Within DFT (r2SCAN), TaW2Ga (P4/mmm) is found to have an E_f of 0.1 eV atom⁻¹.
Within r2SCAN+SOC, HgZnS₂ (I-42d, tetragonal) (remark: The undoped crystal's own electrons and holes change the coefficient by 10 μV/K or more up to 10¹⁸ per cm³ at 900 K, and the second set's often at heavier doping and lower temperature too. Those values hang on the gap, and on giving electrons and holes the same relaxation time. r2SCAN usually makes a gap too narrow. HSE06 gives these bands a gap of 1.62 eV) is found to have an intrinsic conductivity normalised by the relaxation time τ at 600 K of 0.00037 ×10¹⁸ per Ω m s and an intrinsic conductivity normalised by the relaxation time τ at 900 K of 0.016 ×10¹⁸ per Ω m s.
Within DFT-LDA, In incorporated on the Cd sublattice (next to 3 S and 1 Te) in Cd₂Zn₄S₃Te₃ (P3m1, trigonal) (1 in 8) (remark: doubtful: the moment doesn't fit the electron count, so bands are partly filled on this k-mesh) is found to have a net spin magnetic moment per cell of 0.609 μ_B and a largest local magnetic moment (spin contribution) of 0.182 μ_B.
The (010) surface of C14H28Cu2O20 (P-1) (ending in H (out of HO) over H, H (out of H2O), HO (out of H2O), O (out of HO) and H, from the bulk band edges) was studied in r2SCAN+rVV10, where its surface ionisation energy equals 5.5 eV.
N incorporated on the O sublattice in Cu₂InGaO₄ (P-3m1, trigonal) (site 2d at 1/3 2/3 0.42, in the growth that favours it most) was studied in r2SCAN with HSE06 band edges (remark: further charges may be stable), where its midgap formation energy equals 3.20 eV.
(Ti₀.₁Te₀.₉)O₂ glass was studied in r2SCAN+rVV10 (remark: a learned potential made the glass), where its mass density equals 5.30 g/cm³.
PdAu₂F₈ (P2₁/c, monoclinic) was studied in DFT (r2SCAN), where its E_hull equals 0.0 meV atom⁻¹, its cohesive energy of the solid equals 2.91 eV atom⁻¹, its ρ equals 6.86 g/cm³ and its energy of formation including the spin-orbit interaction equals -1.295 eV atom⁻¹.
Within hybrid DFT (HSE06), a Ni₂Si(P₂O₇)₂(001) slab (C2/c, monoclinic) (terminated by O over O and P, from the bulk band edges) is found to have a surface ionisation energy of 10.4 eV.
Within Boltzmann equation in r2SCAN, AlAsO4 (I41md) (temperature: 300, grain: 20) is found to have a Tr(κL)/3 at 300 K from DFT (r2SCAN) and the Boltzmann transport equation of 27.80 W/(m·K), a minimum principal component of κph(300 K) from the BTE at the r²SCAN level of 26.24 W/(m·K), a max-to-min anisotropy ratio of the phonon thermal conductivity at 300 K from r²SCAN BTE calculations of 1.18, a mean relative spectral width of the phonon modes at 300 K from Boltzmann transport theory at the r²SCAN level of 0.80 %, a proportion of κL due to wave-like phonon tunnelling at 300 K (Boltzmann equation, r2SCAN) of 2.00 % and an isotropically averaged lattice contribution to the thermal conductivity for a crystallite size of 20 nm at 300 K (DFT, r2SCAN) of 8.1 W/(m·K).
Hf₂ZrS₂Se₄ (C2/m, monoclinic) (-1% biaxial strain in the (001) plane) was studied in rVV10, where its mean atomic volume equals 25 Å3/atom.
Within DFT (r2SCAN), HfCoGa₂ (I4mm, tetragonal) is found to have a 5d orbital population per Hf atom (occupied states) of 3.1, a DOS-weighted average of E − EF over occupied Hf 5d states of -2.68 eV, a 3d orbital population per Co atom (occupied states) of 8.0, a DOS-weighted average of E − EF over occupied Co 3d states of -1.64 eV, a 4s orbital population per Ga atom (occupied states) of 1.0 and a DOS-weighted average of E − EF over occupied Ga 4s states of -7.08 eV.
Within hybrid DFT (HSE06), VZrTa₂Ge₂ (I4mm, tetragonal) is found to have a mean atomic volume of 17 Å3/atom.
Within DFT (r2SCAN), a Li₈TaNb₇O₂₄(10-10) slab (R3, rhombohedral) (terminated by 4 O over Li₄TaNb₃O₄, from the bulk band edges) is found to have a surface ionisation energy of 7.7 eV.
Within DFT (r2SCAN), Mg₃Ni₂Ga (Fd-3m, cubic) is found to have an absorptive part of the interband relative permittivity at 3 eV of 15 and an absorptive part of the interband relative permittivity at 5 eV of 4.1.
Th₂Fe₁₇H₃ (R-3m, rhombohedral) was studied in DFT (r2SCAN), where its minimum iron–hydrogen bond distance d_min equals 1.90 angstrom, its shortest Fe–Fe bond length equals 2.40 angstrom and its minimum thorium–hydrogen bond distance d_min equals 2.51 angstrom.
ZnC2O4 (P21/c) was studied in DFT (r2SCAN), where its ΔE(VB1–VB2) equals 0.00 eV.
Within DFT (r2SCAN), a MnCoGa(110) slab (I4mm, tetragonal) is found to have a specific surface energy of 1.6 J/m^2.
Within r2SCAN+U, Na14Cu7Ti5Sn2O28 (C2/m) (remark: without LO-TO splitting) is found to have a top zone-centre optical mode of 659 1/cm.
gold(III) fluoride (R-3c, rhombohedral) was studied in DFT (r2SCAN), where its E_hull equals 115 meV atom⁻¹, its cohesive energy of the solid equals 2.55 eV atom⁻¹, its ρ equals 6.13 g/cm³ and its energy of formation including the spin-orbit interaction equals -1.069 eV atom⁻¹. Experimentally, AuF3 (P6122) has a density of 6.75 g/cm³ (293 K) and a formation enthalpy of -364 kJ/mol (298 K).
Within DFT (r2SCAN), alpha-PbO2-type tin dioxide is found to have a K0 of 200 GPa. As measured, it has a bulk modulus of 199 GPa (powder, X-ray diffraction in a diamond anvil cell).
TmCo₃B₂ (P6/mmm, hexagonal) was studied in DFT (r2SCAN), where its reflectivity for light of wavelength 450 nm equals 46 %, its reflectivity for light of wavelength 550 nm equals 49 %, its reflectivity for light of wavelength 633 nm equals 57 % and its reflectivity for light of wavelength 650 nm equals 57 %.
NaLiBa₂Cl₆ (P2₁/c, monoclinic) was studied in hybrid DFT (HSE06), where its calculated band gap Eg equals 7.1 eV.
Within r2SCAN+rVV10, CsSn₆Te₈ (P-3, trigonal) is found to have a magnetic moment per atom of 0.0 Bohr magnetons per atom.
AgPdIO₆ (P-31c, trigonal) was studied in DFT (r2SCAN), where its electron effective mass equals 1.40 m_e.